| Compound | Symmetry | System | measured | Theory | Result |
|---|---|---|---|---|---|
| hexagonal molybdenum phosphide | - | +1.6% strain applied along the [0001] axis | - | DFT (r2SCAN) | resistivity from phonons at 300 K (in the basal plane) 12.98 μΩ cm; resistivity from phonons at 300 K (along c) 9.481 μΩ cm; electron-phonon coupling constant λ 0.290; electrons' mean free path at 300 K 10.41 nm |
| ZnAl2As4 | P21, #4 | temperature: 300, bands: hse06, carriers: holes, doping: 19 | - | AMSET (r2SCAN's bands fitted to HSE06's, with spin-orbit coupling) | Seebeck coefficient with 10¹⁹ holes per cm³ at 300 K by AMSET 295 μV/K |
| TaNbC2 | P-6, #174 | - | - | SevenNet-0 (machine-learned potential) | lowest optical phonon at the zone centre (negative if imaginary) 71.72 cm⁻¹ |
| Be3CdTe4 | P-43m | - | - | DFT (PBEsol) | density 5.406 g/cm³; mean distance to the nearest neighbour 2.505 Å; lattice constant a 5.844 Å; mean distance from Cd to its 4 nearest neighbours 2.721 Å; mean distance from Be to its 4 nearest neighbours 2.474 Å |
| GeAsSe | C2/m, #12 | - | - | r2SCAN+rVV10 | formation energy -0.14 eV/atom |
| YCuSi | P63/mmc, #194 | - | volume 18.49 Å³/atom (diffraction) | DFT (PBEsol) | volume 18.0 Å³/atom |
| fluoroperovskite cesium calcium fluoride | - | - | - | DFT (PBE) | volume 19.3 Å³/atom |
| Ta3N2 | P63/mcm, #193 | - | - | DFT (r2SCAN) | density 15.10 g/cm³; energy above competing phases 284 meV/atom; cohesive energy 7.57 eV/atom; states at Fermi level 0.43 per eV per atom |